Calculated properties

When HfSiO₄ (No. 141) (-1.5% (001) biaxial strain) is calculated with PBEsol, the min. optical phonon freq. at Γ (imag. as negative) is 114.8 cm^-1, the mean κ_lat (T = 300 K) is 20.33 W/(m·K), the in-plane (⊥ c) lattice thermal conductivity at 300 K is 20.27 W/(m·K), the phonon thermal conductivity along the c-axis at 300 K is 20.46 W/(m·K) and the isotropic average of the lattice thermal conductivity tensor at 300 K in the absence of isotopic disorder is 20.46 W/(m·K). When unstrained HfSiO4 (I41/amd) is measured, the thermal conductivity is 13.3 W/(m K) (polycrystal, 97.6% dense, 303 K, laser flash and hot disk) and the thermal conductivity is 11 W/(m K) (polycrystal, 295 K).

We ran PBEsol on SnSiGe₂ (No. 156) and found that its min. optical phonon freq. at Γ (imag. as negative) is 33.29 cm^-1.

When In₄P₂AsSb (No. 156) is calculated with r2SCAN, the min. optical phonon freq. at Γ (imag. as negative) is 31.96 cm^-1.

When MoC (No. 63) (12 GPa) is calculated with vdW-DF2, the min. optical phonon freq. at Γ (imag. as negative) is 122.8 cm^-1.

When BiGa₂Rh₄Nb₄Sb (No. 82) (in the Nb₄Co₄Ga₂BiSb lattice) is calculated with MACE-MPA-0 (machine-learned potential), the min. optical phonon freq. at Γ (imag. as negative) is 113.8 cm^-1.

When AlRu₂Sc₂ (No. 71) is calculated with MACE-MPA-0 (machine-learned potential), the min. optical phonon freq. at Γ (imag. as negative) is 105.0 cm^-1.

When Cu₂W (No. 139) (in the TaCu₂ lattice) is calculated with PBEsol, the min. optical phonon freq. at Γ (imag. as negative) is 134.9 cm^-1.

When Ti₅NbC₆ (No. 164) is calculated with r2SCAN, the min. optical phonon freq. at Γ (imag. as negative) is 107.3 cm^-1.